{"compound": "kesterite CZGS (Cu2ZnGeS4)", "method": "PBEsol, harmonic, at constant volume", "harmonic C_v(298 K) from PBEsol [J/(mol K)]": 179.2}
{"compound": "Sc2CuHg", "space_group": "Fm-3m", "method": "r²SCAN, quasi-harmonic to first order, at constant pressure", "r2SCAN isobaric heat capacity at 300 K [J/(mol K)]": 100.0}
{"compound": "bcc tungsten (W)", "method": "DFT-PBEsol", "coefficient of linear expansion at 300 K averaged over the three principal axes [10⁻⁶/K]": 4.392, "Grüneisen parameter at 300 K": 1.694, "C_p(300 K) [J/(mol K)]": 24.19, "absolute entropy at 298.15 K [J/(mol K)]": 33.04, "experiment": "linear thermal expansion coefficient 4.5 10⁻⁶/K (fiber), Grüneisen parameter 1.62 (derived from expansion, compressibility and heat capacity), heat capacity 24.3 J/(mol K) (298.15 K, evaluated compilation), standard entropy 7.8 cal/(mol K) (Na type (bcc), 298 K)"}
{"compound": "InBP2", "space_group": "P3m1", "method": "PET-OMAD-S (machine-learned potential)", "absolute entropy at 298.15 K [J/(mol K)]": 90.92}
{"compound": "PdHg2", "space_group": "P4/mmm", "method": "DFT-PBEsol", "lowest zone-centre optic mode frequency (negative when imaginary) [cm^-1]": 47.34, "coefficient of linear expansion at 300 K averaged over the three principal axes [10⁻⁶/K]": 11.69, "in-plane (⊥ c) coefficient of linear thermal expansion at 300 K [10⁻⁶/K]": 15.72, "linear thermal expansion coefficient parallel to the c axis at 300 K [10⁻⁶/K]": 3.637, "Grüneisen parameter at 300 K": 1.573, "C_p(300 K) [J/(mol K)]": 75.24}
{"compound": "CsAl2OF5", "space_group": "I-4m2", "system": "temperature: 300", "method": "self-consistent phonons (a learned potential corrected by r²SCAN, on DFT's structure as the potential relaxed it when warm)", "vibrational free energy F_vib at T = 300 K (SCPH, r²SCAN-corrected ML potential) [meV per atom]": 34.0, "SCPH vibrational entropy S_vib at 300 K (r2SCAN-corrected potential) [J/(mol K)]": 185.4, "minimum T with no imaginary phonon modes (SCPH + r²SCAN-corrected MLIP) [K]": 0.0}
{"compound": "Sr4Sn3VO12", "space_group": "P21", "method": "a learned potential, harmonic, on a structure that the potential relaxed and DFT didn't", "upper-to-lower edge frequency ratio of the lowest phonon band gap (machine-learning potential, 1 if no gap)": 1.04, "ZPE (MLIP) [meV per atom]": 60.9, "S_vib (298 K, MLIP) [J/(mol K)]": 434}
{"compound": "NdZn2", "space_group": "Imma", "method": "PBEsol, harmonic, at constant volume", "harmonic C_v(298 K) from PBEsol [J/(mol K)]": 72.6}